formula  symmetry  system  functional  remark  result  measured
IrAgF$_6$  #148  -  r²SCAN  -  elastic constant (C11) 30.1 GPa; elastic constant (C12) 11.2 GPa; elastic constant (C13) 16.9 GPa; elastic constant (C33) 28.9 GPa; elastic constant (C44) 14.0 GPa; elastic constant (C14) -6.2 GPa  -
C14 Laves phase Fe$_2$Nb  -  -  r²SCAN  -  unscreened plasma energy of free electrons 2.79 eV; sunlight absorbed by an opaque piece 38 %; daylight through a 10 nm film 14 %; mean interband ε2 from 800 to 2500 nm 47  -
tetragonal silver tantalate  -  -  HSE  -  electronic permittivity 5.36; refractive index 2.32; birefringence 0.016; reflectance below the gap 0.157; electronic polarisability 8.59 Å³ per formula unit  -
barium peroxide  #14  -  r²SCAN  -  energy above hull 73 meV/atom; cohesive energy 4.59 eV/atom; density 5.31 g/cm³  BaO2 (tetragonal, I4/mmm): density = 5.43 g/cm³
CeK$_2$CsBr$_8$  #10  -  r²SCAN+rVV10  -  electrons per atom (filled shells, Br 4p) 5.4; band centre from the Fermi level (filled shells, Br 4p) -2.47 eV  -
Hg$_3$MgS$_4$  #215  La-for-Hg substitution (La$_{\mathrm{Hg}}$), in the growth that favours it most  r²SCAN+rVV10 with HSE06 band edges  -  formation energy with Fermi level at valence band top (charge +1) 0.10 eV; formation energy with Fermi level at valence band top (charge 0) 1.46 eV  -
Bi$_2$Sb$_2$Po$_3$Se$_3$  #160  -  r²SCAN+rVV10  -  computed least direct gap 0.32 eV; computed band gap with spin-orbit coupling 0.00 eV  -
double perovskite NbLuSr$_2$O$_6$  -  at 600 K  r²SCAN  -  median free path (heat carriers) 8.7 nm; median speed (heat carriers) 2.8 km/s; median lifetime (heat carriers) 2.9 ps  -
Ni$_5$Pd$_2$Fe$_2$  #12  -  PBEsol+DMFT  -  largest lasting moment of a d shell in the paramagnet 2.625 μB; largest instantaneous moment of a d shell 2.820 μB  -
V$_4$FeNiO$_{12}$  #5  -  r²SCAN+U  -  electrons per atom (filled shells, Ni 3d) 8.1; band centre from the valence band top (filled shells, Ni 3d) -3.96 eV; electrons per atom (filled shells, Fe 3d) 6.1; band centre from the valence band top (filled shells, Fe 3d) -3.58 eV; electrons per atom (filled shells, V 3d) 2.9; band centre from the valence band top (filled shells, V 3d) -5.08 eV  -
Tl$_2$MgSe$_4$  #111  -  GGA-PBEsol  doubtful: the gap is so narrow that the bands may be inverted  mean electron mass 0.05 electron masses  -
ScZr2Ru4Ga  R-3m  -  r²SCAN  -  resistivity rise at 300 K 0.37 % per K; resistivity at 77 K 2.1 μΩ cm; resistivity of 8nm wire along best of three axes at 300 K 33 μΩ cm; current weighted mean free path at 300 K 13 nm; Drude lifetime at 300 K 20 fs; electronic thermal conductivity by Wiedemann Franz at 300 K 51 W/(m K)  -
InAsS$_4$  #82  -  HSE06+BSE  -  binding energy of the lowest direct exciton 0.748 eV; energy of the lowest bright exciton 3.131 eV; refractive index at 589 nm with excitons 2.566  -
amorphous Co75Si15Nb10  -  -  r²SCAN  a learned potential made the glass; some cells are partly ordered  density 8.25 g/cm³  -
Ag$_2$Ca$_6$NS  #14  -  r²SCAN+rVV10  -  mean Bader charge (Ca) 1.33 e; mean Bader charge (Ag) -2.12 e; mean Bader charge (N) -2.10 e; mean Bader charge (S) -1.65 e  -
MnPtSe3S  Pm  spins up-up-down  HSE  -  net moment 0.18 μB per atom  -
SnRh$_5$Mg$_2$P$_2$  #127  -  r²SCAN  -  field gradient Vzz (Mg) 0.85 ×10²¹ V/m²; field gradient's asymmetry (Mg) 0.92; quadrupole coupling size (Mg) 4.08 MHz; highest NQR line (Mg) 1.09 MHz; field gradient Vzz (Sn) 1.00 ×10²¹ V/m²; field gradient's asymmetry (Sn) 0.00  -
Tl$_6$TeO$_6$  #148  -  r²SCAN  -  strongest infrared line 352 cm-1; strongest infrared line's intensity 3324 km/mol; total infrared intensity 9874 km/mol; highest polar longitudinal frequency 572 cm-1  -
LaSi  Cmcm  -  r²SCAN  -  net moment 0.07 μB per atom  -
PdY$_2$Te  #63  -  r²SCAN+rVV10  -  mean Bader basin volume (Y) 16.8 Å³; mean Bader basin volume (Pd) 30.5 Å³; mean Bader basin volume (Te) 38.7 Å³  -
CuAl2-type Ta2Ni  I4/mcm  -  first-order quasi-harmonic phonons in HSE06 (with r²SCAN's k-mesh correction)  -  volume at 300 K with vibrations by HSE06 15.55 Å³ per atom; share of the positive part of the expansion at 300 K that modes with a negative Grüneisen parameter cancel, by HSE06 0.00 %  volume = 15.55 Å³/atom (diffraction)
P-3m1 La2O3(0001) on Im-3m Fe(111)  -  -  r²SCAN+rVV10  an idealized interface; this method failed its lab check  inverse interface capacitance with frozen ions -1.1 m²/F; added equivalent oxide thickness with frozen ions -0.4 Å  -
RhMg$_2$BiO$_6$  #146  -  r²SCAN  -  mean Bader charge (Bi) 2.34 e; mean Bader charge (Mg) 1.75 e; mean Bader charge (Rh) 1.50 e; mean Bader charge (O) -1.23 e  -
CuV$_2$  #11  -  PET-MAD-S 1.6 (machine-learned potential)  -  volume 12.6 Å³ per atom  -